DFT results

DFT (PBE) predicts that ScAlN2 (space group P-4m2) (-0.8% biaxial strain parallel to (001)) has a lowest zone-center optical phonon frequency (negative if imaginary) of 265.0 cm⁻¹. r2SCAN meta-GGA predicts that VH2BO5 (space group P-1) has a computed Eg of 2.84 eV. DFT (PBEsol) predicts that MgGeN2 (space group P3m1) has a lowest zone-center optical phonon frequency (negative if imaginary) of 157.4 cm⁻¹. r2SCAN meta-GGA predicts that ScAl3O6 (space group P1) (remark: without LO-TO splitting) has a maximum zone-center phonon frequency (no LO-TO splitting) of 905 cm⁻¹. r²SCAN+rVV10 predicts that SrPtAs (space group P-6m2) has an average volume per atom of 23.3 Å3/atom. r2SCAN meta-GGA predicts that Sn2(PO4)Cl (space group Ama2) has a total magnetic moment per atom of 0.00 μ_B/atom. r²SCAN+rVV10 gives SrSbSe2Br (space group P212121) a ΔHf of -1.24 eV/atom. As measured, unstrained BAs (zinc blende, F-43m) has a smallest direct gap of 4.12 eV (300 K, spectroscopic ellipsometry). HSE06+D3(BJ) predicts that zinc-blende BAs (ε_biax = +3% in the (001) plane, all other strains zero) has a computed smallest valence-to-conduction band gap at the same k-point of 3.742 eV. r2SCAN meta-GGA predicts that GaSi2As (space group I-42d) has a ΔHf of 0.00 eV/atom. r2SCAN meta-GGA gives Zn4B6O13 (space group I-43m) an electron effective mass of 0.66 m_0. r²SCAN+U gives BeMnAl2O6 (space group Pmn21) an average volume per atom of 8.6 Å3/atom. In experiments on Hg3ZrSe2Br6 (P21/c), the volume is 29.88 Å³/atom (diffraction). r²SCAN+rVV10 predicts that Hg3ZrSe2Br6 (space group C2/c) has an average volume per atom of 29.9 Å3/atom. As measured, TiN (Fm-3m) at ambient pressure has a volume of 9.49 Å³/atom (diffraction). PET-MAD-S 1.6 (machine-learned potential) predicts that rock-salt TiN (space group Fm-3m) (external pressure of 1.5 GPa) has an average volume per atom of 9.5 Å3/atom. r2SCAN meta-GGA predicts that La2BePdO6 (space group R-3) has a ΔHf of -2.54 eV/atom. r2SCAN meta-GGA predicts that Ca2Ge (space group Fm-3m) has a high-frequency dielectric constant ε∞ (r2SCAN) of 9.80. r2SCAN meta-GGA predicts that Mn2FeGeO7(OH) (space group Pm) has a decomposition energy (negative if stable) of 25 meV per atom.